Computed values

According to r²SCAN+rVV10, RuNi2Cu (P-6m2) (+1% biaxial strain in the (11-20) plane) has a V/N of 12 Å³/atom.
According to DFT (r2SCAN), tetragonal zircon bismuth orthovanadate (I41/amd) has a V/N of 14 Å³/atom. Experiment gives it a volume of 14.63 Å³/atom (diffraction).
At the r²SCAN+rVV10 level, NbH10C4OS2Cl3 (P1) shows a V/N of 13 Å³/atom.
According to DFT (r2SCAN), tetragonal La2Ni4GaGe3 (P-4m2) has a V/N of 17 Å³/atom.